First-principles data

Task: estimate the r2SCANh result for GaTiTaO6 (P42nm).
Answer: formation enthalpy -2.90 eV/atom

Q: What does DFT-HSE06 give for LiBa₂CuH₆ (Fm3̄m, cubic)?
A: The calculated band gap Eg is 1.97 eV.

Task: estimate the DFT-r2SCAN result for W₂RhIr (Pmm2, orthorhombic).
Answer: rhodium electric field gradient (Vzz) 4.05 ×10²¹ V/m² and EFG asymmetry parameter η at the Rh site 0.71

Q: What does r2SCAN+rVV10 give for Cu2HgI4 (P-42m)?
A: The copper electric field gradient (Vzz) is -0.59 ×10²¹ V/m², the EFG asymmetry parameter η at the Cu site is 0.30, the magnitude of the Cu quadrupole coupling constant is 3.16 MHz, the highest zero-field quadrupole resonance frequency of the Cu nuclei is 1.60 MHz, the iodine electric field gradient (Vzz) is -31.4 ×10²¹ V/m² and the EFG asymmetry parameter η at the I site is 0.92.

Task: estimate the DFT-r2SCAN result for SrGd₂O₄ (Fd3̄m, cubic).
Answer: largest atomic spin magnetic moment 6.921 Bohr magnetons
In the lab, SrGd2O4 (Pnma) shows an ordered moment of 6.8 μB (for Gd, 1.6 K, powder neutron diffraction).

Q: What does DFT-r2SCAN give for ZrPS (P4/nmm, tetragonal)?
A: The unscreened Drude plasma energy is 5.03 eV, the smallest eigenvalue of the unscreened plasma frequency tensor is 1.77 eV, the ħω of the lowest plasmon is 20.29 eV, the absorptance averaged over the solar spectrum in the opaque limit is 50 %, the visible light transmission (VLT) through a 10 nm film is 38 % and the width of the photon-energy range with hyperbolic dispersion is 0.27 eV.

Task: estimate the DFT-r2SCAN result for Sc₃RuC₄ (Immm, orthorhombic).
Answer: perceptual lightness L* 72, a* 1, CIELAB b* 0.00 and colour coordinate C* (CIELAB) 1

Q: What does DFT-r2SCAN give for AgBe₄SbO₇ (P6₃mc, hexagonal)?
A: The energy separation between the two highest valence bands is 0.00 eV.

Q: What does r2SCAN+rVV10 give for Mg₂HfN₂ (P3̄m1, trigonal)?
A: The sliding energy barrier is 7.12 meV Å⁻² and the sliding barrier ΔE_slide (larger value if there are two inequivalent gaps) is 7.12 meV Å⁻².

Q: What does r2SCAN+rVV10 give for C₄H₁₂N₄O₆ (C2/c, monoclinic)?
A: The number of electrons in occupied 2p states per C atom is 2.9, the C 2p-band center vs. VBM (occupied states) is -5.14 eV, the number of electrons in occupied 1s states per H atom is 0.6, the H 1s-band center vs. VBM (occupied states) is -5.77 eV, the number of electrons in occupied 2p states per O atom is 4.5 and the O 2p-band center vs. VBM (occupied states) is -2.87 eV.

Task: estimate the r2SCAN+rVV10 result for 1L-MoTe₂/purple plague (111).
Answer: unrelaxed work of separation W_sep 0.628 J m-2, interlayer spacing at the contact 2.77 angstrom and contact work function 4.458 eV

Q: What does DFT-r2SCAN give for HfRh₂Co (P4/mmm, tetragonal)?
A: The magnetic moment is 0.60 μB/atom.

Q: What does DFT-r2SCAN give for the Zr₄N(010) surface (Cmce, orthorhombic)?
A: The work function is 3.35 eV.

Task: estimate the r2SCAN+U result for spinel Mn ferrite.
Answer: Mn RMS displacement per axis at 298 K 0.073 angstrom, Fe RMS displacement per axis at 298 K 0.070 angstrom and O RMS displacement per axis at 298 K 0.074 angstrom

Task: estimate the DFT-r2SCAN result for V6WAl2 (P-31m).
Answer: Al–Al nearest-neighbor distance 2.60 angstrom, V–V nearest-neighbor distance 2.60 angstrom and W–W nearest-neighbor distance 2.60 angstrom

Q: What does r2SCAN+rVV10 and r2SCAN give for MoO(P₂O₇) (C2/m, monoclinic)?
A: The conduction-band Fröhlich electron–phonon coupling constant is 3.21, the stabilisation energy of the electron polaron is 289 meV, the Fröhlich electron-phonon coupling parameter for holes is 7.45 and the mean longitudinal optical phonon energy is 87 meV.

Q: What does r2SCAN+U give for MgFe2Cr3O8 (Cm)?
A: The mh* along a is 20 m_e and the hole eff. mass (b direction) is 49 m_e.

Task: estimate the r2SCAN+rVV10 result for Sn₂Sb (I4/mmm, tetragonal).
Answer: antimony electric field gradient (Vzz) -3.78 ×10²¹ V/m², EFG asymmetry parameter η at the Sb site 0.00, magnitude of the Sb quadrupole coupling constant 49.6 MHz and highest zero-field quadrupole resonance frequency of the Sb nuclei 14.9 MHz

Task: estimate the DFT-r2SCAN result for Na2Sn(SO4)2 (R-3m).
Answer: bulk modulus 53 GPa

Q: What does PBEsol+DMFT give for NbIr5Al4 (P4/mmm)?
A: The largest long-lived d-shell local moment in the paramagnetic state is 0.069 Bohr magnetons, the largest instantaneous d-electron local moment is 1.696 Bohr magnetons and the effective mass enhancement is 1.046.

Q: What does DFT-PBEsol give for BaSr₂CaTe₄ (P2/m, monoclinic)?
A: The bulk modulus is 36 GPa.

Q: What does DFT-r2SCAN give for BaPd₆Ga₄ (P6̄m2, hexagonal)?
A: The small-sphere absorption in water over the 400–700 nm range is 18 μm²/μm³ and the small-sphere absorption in water over the 700–1350 nm range is 5.0 μm²/μm³.

Task: estimate the DFT-PBEsol result for BaSn2O3 (Imma).
Answer: lowest ω_opt(Γ) (< 0 if imaginary) -30.82 cm⁻¹

Q: What does r2SCAN+rVV10 give for (NH4)2ReCl6 (Fm-3m)?
A: The energy above the hull (EAH) is 0.0 meV per atom, the atomization energy per atom is 3.41 eV/atom, the ρ is 3.09 g/cm3 and the E_form (SOC) is -0.810 eV/atom.
In the lab, (NH4)2ReCl6 (Fm-3m) shows a formation enthalpy of -1036 kJ/mol.